First-principles data

When tetragonal CsPb2Cl5 (I4/mcm, No. 140) is calculated with r²SCAN and r²SCAN+rVV10, the electronic permittivity is 3.78, the ionic permittivity is 20.9, the refractive index is 1.94, the birefringence is 0.231, the reflectance below the gap is 0.103 and the electronic polarisability is 27.2 Å³ per formula unit. When Ba2Si5N8 (Pmn2_1, No. 31) is calculated with r²SCAN, the electronic permittivity is 4.61, the ionic permittivity is 6.88, the refractive index is 2.15, the birefringence is 0.018, the reflectance below the gap is 0.133 and the electronic polarisability is 24.6 Å³ per formula unit. We ran revPBE on BaCoF4 (Cmc2_1, No. 36) and found that its electronic permittivity is 2.70. Measurements on InBO3 (R-3c) find a refractive index of 1.8782 (at 589.3 nm, in the basal plane, minimum-deviation prism). When calcite-type indium borate (R-3c, No. 167) is calculated with HSE06, the electronic permittivity is 3.30, the refractive index is 1.82, the birefringence is 0.101, the reflectance below the gap is 0.084 and the electronic polarisability is 5.44 Å³ per formula unit. When FeCrV2O8 (C2/m, No. 12) is calculated with HSE06, the electronic permittivity is 4.77, the refractive index is 2.18, the birefringence is 0.010, the reflectance below the gap is 0.138 and the electronic polarisability is 19.1 Å³ per formula unit. When Sr2FeScO5 (Cmc2_1, No. 36) is calculated with r²SCAN+U and HSE06, the electronic permittivity is 3.96, the ionic permittivity is 13.3, the refractive index is 1.99, the birefringence is 0.085, the reflectance below the gap is 0.110 and the electronic polarisability is 14.3 Å³ per formula unit. We ran r²SCAN on La2Al2GeS8 (Cmc21) and found that its electronic permittivity is 5.93, its ionic permittivity is 7.81, its refractive index is 2.44, its birefringence is 0.073, its reflectance below the gap is 0.175 and its electronic polarisability is 44.1 Å³ per formula unit. When Sr2Bi2Te5 (P-3m1) is calculated with r²SCAN and r²SCAN+rVV10, the electronic permittivity is 11.8, the ionic permittivity is 20.3, the refractive index is 3.43, the birefringence is 0.681, the reflectance below the gap is 0.301 and the electronic polarisability is 60.4 Å³ per formula unit.